First-principles data

Crystal; Symmetry; Functional; Aggregate shear modulus [GPa]; Polycrystalline elastic modulus E [GPa]; Poisson's ratio (polycrystalline average); Elastic stiffness constant C11 [GPa]; Elastic stiffness constant C12 [GPa]; Elastic stiffness constant C13 [GPa]; measured
zinc-blende ZnS; F-43m; revPBE; 32.3; 83.0; 0.284; 90.8; 50.4; 50.4; shear modulus = 31.5 GPa (cubic), Young's modulus = 75 GPa (zincblende), Poisson's ratio = 0.32 (β), C11 = 102 GPa (cubic), C12 = 65 GPa (cubic, single crystal)
CdSiP2; I-42d; AM05; 41.2; 106; 0.283; 122; 59.1; 64.4; -
rhombohedral B4C; R-3m, no. 166; revPBE+D3; 178; 426; 0.194; 511; 123; 72.3; shear modulus = 187 GPa (ceramic), Young's modulus = 450 GPa (rhombohedral, 293 K), Poisson's ratio = 0.17 (ceramic, density 2.52 g/cm3)
alpha-Mg2SiO4; -; AM05; 76.0; 188; 0.239; 187; 67.4; 62.8; shear modulus = 81 GPa (α (olivine), 300 K), Young's modulus = 198 GPa (296 K, from the bulk modulus and Poisson's ratio measured by Chung), Poisson's ratio = 0.239 (orthorhombic, polycrystal, 293 K)
orthorhombic CdSb; Pbca, no. 61; HSE06; 22.5; 57.8; 0.285; 69.2; 32.9; 26.3; -